Crystal & Space group & Case & Method & Result & experiment \\
\hline
Li2B2O3F2 & P21 & - & DD-r²SCANH & calculated band gap Eg 11.22 eV & - \\
V2MoO8 & P1 & no spin & r²SCAN+rVV10 & density ρ 3.82 g/cc; E_coh 5.82 eV atom⁻¹ & - \\
MnP-type NiSi & Pnma & - & PBEsol & density ρ 6.098 g/cc; mean distance to the closest neighbouring atom 2.266 angstrom; length of lattice vector a 5.142 angstrom; unit-cell edge length b 3.319 angstrom; c-axis length 5.539 angstrom; Ni-site bond length averaged over the 10 nearest neighbours 2.463 angstrom & density 5.93 g/cm³, a = 5.186, b = 3.331 Å (orthorhombic Pnma, Pnma setting, powder XRD, on the paper's own axes) \\
YSiI & P-3m1 & - & PBE & density ρ 4.46 g/cc; energy relative to the most stable decomposition products 4 meV atom⁻¹; E_coh 4.40 eV atom⁻¹; density of states at the Fermi level 0.27 per eV per atom & - \\
Ce3Co5Ni & Imma & - & PBE & density ρ 9.64 g/cc; energy relative to the most stable decomposition products -5 meV atom⁻¹; E_coh 5.05 eV atom⁻¹; density of states at the Fermi level 0.97 per eV per atom & - \\
WNi2Os3 & P21/m & spin-unpolarized & PBE & formation energy per atom 0.00 eV atom⁻¹ & - \\
spinel magnesium manganite & I41/amd & - & r²SCAN+U & max. AM spin splitting 0.31 eV; mean altermagnetic band splitting 0.078 eV & - \\
RuIrPtNiAl4 & Pmmm & - & PBE & near-Fermi-level density of states (DOS, window half-width ≈ 0.4 eV) 0.321 states/eV per atom & - \\
ZnTiN2 (zinc titanium nitride) & I-42d & - & r2SCAN & electronic contribution to the dielectric constant from r2SCAN 7.41 & - \\
zinc-blende aluminum antimonide & - & - & r2SCAN & V/N 29.4 Å³ per atom & volume 28.86 Å³/atom (diffraction) \\
Y(OH)2F & P-1 & gap: HSE06 & the Bethe-Salpeter equation (on r²SCAN's bands, from HSE06's gap) & first bright exciton energy (based on the HSE06 gap) 5.85 eV & - \\
NaPd3H2 & Cmmm & - & r2SCAN & formation energy per atom 0.02 eV atom⁻¹ & - \\
CaCl2F12 & P4/nbm & - & r2SCAN & V/N 13.7 Å³ per atom & - \\
MgSiF6 (magnesium hexafluorosilicate) & R-3 & - & r²SCAN+rVV10 & formation energy per atom -3.65 eV atom⁻¹ & - \\
TiCuSiH & P4/nmm & - & r2SCAN & V/N 10.6 Å³ per atom & - \\
PdInCl7 & P-1 & spin-unpolarized & r²SCAN+rVV10 & density ρ 3.47 g/cc; E_coh 2.76 eV atom⁻¹ & - \\
Mg2Fe3CrO8 & R-3m & - & r²SCAN+U & formation energy per atom -2.21 eV atom⁻¹ & - \\
D022 hafnium trialuminide & - & - & LDA & calculated band gap Eg 0.00 eV & - \\
famatinite Cu3SbS4 & I-42m & P = 4 GPa & PBEsol & V/N 18.1 Å³ per atom & Cu3SbS4 (I-42m) at ambient pressure: volume 19.49 Å³/atom (diffraction) \\
Li3Sb & Fm-3m & at 1.5 GPa & PBEsol & V/N 16.4 Å³ per atom & Li3Sb (Fm-3m) at ambient pressure: volume 17.64 Å³/atom (diffraction) \\
MnTcO3 & R3c & - & r²SCAN+U & magnetization M 0.00 μB per atom & - \\
InCu2Sb & P-6m2 & - & vdW-DF-cx & V/N 19.0 Å³ per atom & - \\
BiSbF6 & Pmn21 & - & rev-vdW-DF2 & magnetization M 0.00 μB per atom & - \\
La6PbBi & Fm-3m & - & PBEsol with the coupling to phonons & electronic heat capacity coefficient γel 45.79 mJ/(mol K²) & - \\